First-principles data

HfTiO₄ in Pbcn was studied in r²SCAN, where its formation energy equals -3.5 eV per atom. Experimentally, HfTiO4 (orthorhombic alpha-PbO2 type, disordered, Pbcn) has a formation enthalpy of -2034 kJ/mol (powder, 298 K, oxide-melt solution calorimetry with tabulated oxide enthalpies).
Co4Ni2Ir3 in C2/m was studied in r²SCAN, where its site moments (Ni) equals 0.75 μB.
BaSrCuMgO₂SeF in P4/nmm was studied in HSE06+D3, where its volume equals 16 Å³ per atom.
A neutral platinum antisite on the silicon site (site 2 of 3) in La₂ScPt₃Si₄ in P4̄m2 (30-atom supercell, referenced to the pure elements) was studied in HSE06 (remark: doubtful: it includes the strain energy of another functional's geometry), where its formation energy equals 1.4 eV.
Ba₂Ag₆SnPb in Amm2 was studied in PBEsol, where its transverse speed of sound in a polycrystal equals 1.237 km/s and its elastic Debye temperature equals 141.8 K.
Within r²SCAN, IrSnBi in F4̄3m is found to have an interband ε2 (3 eV) of 9.3 and an interband ε2 (5 eV) of 14.
corundum-type In2O3 in R-3c was studied in PBE0, where its static dielectric constant equals 12.
Within PBEsol+D3(BJ), rock-salt RbF in Fm-3m (+2% uniaxial strain along [001]) is found to have a static dielectric constant of 7. Experiment gives unstrained RbF (Fm-3m) a static permittivity of 5.99 (4.2 K).
the tetragonal SmSF(001)/rhombohedral CuRhO₂(011̄2) interface was studied in r²SCAN+rVV10, where its work of separation equals 1.03 J/m², its shortest distance across equals 2.31 Å and its interface dipole equals 0.38 eV.
NaCa₃SbO₆ in R3̄c was studied in r²SCAN, where its calculated least direct gap equals 4.37 eV and its calculated band gap with spin-orbit coupling equals 4.12 eV.
fresnoite-type Ba₂VSi₂O₈ was studied in r²SCAN+U, where its mean Bader charge (Ba) equals 1.67 e, its mean Bader charge (V) equals 2.17 e, its mean Bader charge (Si) equals 3.31 e and its mean Bader charge (O) equals -1.51 e.
Within HSE06, a CsAgF₃(110) slab in I4/mcm (top layer a half-occupied layer of Cs, then F, from the bulk band edges) is found to have a surface electron affinity of 4.0 eV.
NaTlFeCl₅ in C2/c was studied in HSE06, where its calculated band gap equals 2.7 eV.
The (001) surface of BaPtGe3 in I4mm (ending in half a plane of Ba over Pt) was studied in r²SCAN, where its work function equals 1.6 eV.
NaSmTiO4 in P4/nmm was studied in r²SCAN, where its elastic constant (C11) equals 227 GPa, its elastic constant (C12) equals 56.0 GPa, its elastic constant (C13) equals 102 GPa, its elastic constant (C33) equals 166 GPa, its elastic constant (C44) equals 53.8 GPa and its elastic constant (C66) equals 76.5 GPa.
Within HSE06, HfZr₇N₈O₄ in Imm2 is found to have a calculated band gap of 2.7 eV.
UIrSi in Pnma was studied in r²SCAN, where its shear modulus equals 60 GPa and its Young's modulus equals 160 GPa.
ZrPdSi in P2₁/m was studied in r²SCAN, where its resistivity times mean free path along worst axis equals 66.6 ×10⁻¹⁶ Ω m².
FeCr2O4 in I41/amd (at 300 K) was studied in r²SCAN+U, where its lattice thermal conductivity equals 19 W/(m K), its isotopically pure lattice thermal conductivity equals 19 W/(m K), its lattice thermal conductivity in 100 nm grains equals 9.8 W/(m K), its lattice thermal diffusivity equals 6.6 mm²/s, its isochoric heat capacity equals 2.88 MJ/(m³ K) and its heat capacity weighted anharmonic linewidth percent of frequency equals 0.91. When FeCr2O4 (chromite, Fd-3m) is measured, the thermal conductivity is 2.4 W/(m K) (298 K, average of literature measurements, mostly 20-35 C).
A7 P (uniaxial strain ∥ [11̄00]: +0.5%) was studied in LDA, where its density of states within about 0.2 eV of the Fermi level equals 0.180 states/eV per atom and its mean Fermi velocity equals 6.319 10⁵ m/s.
Within r²SCAN+rVV10 with HSE06 band edges, the ML ZrS₃/RhTe₂ interface (remark: this method failed a lab check: a barrier's change between two contacts, against spectra) is found to have an electron barrier of 0.555 eV and a hole barrier of 1.469 eV.
Rb2SCl6 in Fm-3m (+0.5% uniaxial strain along [111]) was studied in PBEsol, where its energy relative to the unstrained cell equals 0.021 meV/atom and its uniaxial stress, positive in tension equals 0.118 GPa.
Ca₃Sn₂S₇ in P6₃ (temp. 600 K) was studied in r²SCAN+rVV10, where its median speed (heat carriers along the best direction) equals 2.7 km/s and its median lifetime (heat carriers along the best direction) equals 6.4 ps.
CuSc2PS2 in R3m was studied in r²SCAN, where its volume equals 18 Å³ per atom.